DFT results

Task: estimate the r²SCAN+rVV10 result for BiTlCs2Sb2 [Cm, No. 8].
Answer: volume 40.2 Å^3/atom

Task: estimate the r²SCAN+rVV10 result for Fr3AlCl6 [P21/m].
Answer: volume 34.3 Å^3/atom

Q: What does r²SCAN+U give for NaNi2SbO6 [R3]?
A: The volume is 10.6 Å^3/atom.

Q: What does DFT (r2SCAN) give for sodium aluminum molybdate (NaAlMo2O8) [C2/c, No. 15]?
A: The volume is 14.0 Å^3/atom.
In experiments on NaAlMo2O8 (C2/c), the volume is 14.07 Å³/atom (diffraction).

Task: estimate the PET-OMat-S+D3(BJ) (machine-learned potential) result for B3 zinc monoxide (ε_biax = +2.4% in the (001) plane).
Answer: volume 12.2 Å^3/atom
Experimentally, unstrained ZnO (P63mc) has a volume of 11.90 Å³/atom (293 K, diffraction).

Task: estimate the DFT (PBEsol) result for WC-type zirconium monosulfide.
Answer: volume 17.3 Å^3/atom
As measured, ZrS (P4/nmm) has a volume of 19.88 Å³/atom (diffraction).

Task: estimate the DFT (PBEsol) result for rosiaite-type lead metaantimonate.
Answer: volume 14.7 Å^3/atom
Experiment gives it a volume of 14.49 Å³/atom (diffraction).

Q: What does DFT (r2SCAN) give for AgIr [P-6m2, No. 187]?
A: The volume is 15.6 Å^3/atom.

Task: estimate the r²SCAN+rVV10 result for CuBaSb [P63/mmc, No. 194].
Answer: volume 28.7 Å^3/atom

Q: What does DFT (r2SCAN) give for trilithium vanadate (Li3VO4) [I-42m, No. 121]?
A: The volume is 10.5 Å^3/atom.
Experimentally, Li3VO4 (Pmn21) has a volume of 10.65 Å³/atom (diffraction).

Q: What does DFT (PBEsol) give for rock salt calcium monosulfide [Fm-3m, No. 225]?
A: The volume is 22.4 Å^3/atom.
Measurements on it find a volume of 23.03 Å³/atom (diffraction).

Q: What does SevenNet-l3i5+D3(BJ) (machine-learned potential) give for zinc-blende GaSb [F-43m] (+3% uniaxial strain along [001])?
A: The volume is 27.7 Å^3/atom.

Task: estimate the r²SCAN+U result for CaVO3 [C2/c].
Answer: volume 10.8 Å^3/atom

Q: What does MACE-MPA-0 (machine-learned potential) give for HgSrO2 [R-3m, No. 166] (ε_biax = -1.5% in the (0001) plane)?
A: The volume is 20.8 Å^3/atom.
As measured, unstrained HgSrO2 (P3221) has a volume of 20.14 Å³/atom (diffraction).

Task: estimate the DFT (r2SCAN) result for InPd3H [Pm-3m, No. 221].
Answer: volume 13.3 Å^3/atom

Q: What does DFT (r2SCAN) give for rock salt zirconium(III) nitride?
A: The volume is 12.0 Å^3/atom.
In the lab, ZrN (Fm-3m) shows a volume of 11.99 Å³/atom (diffraction).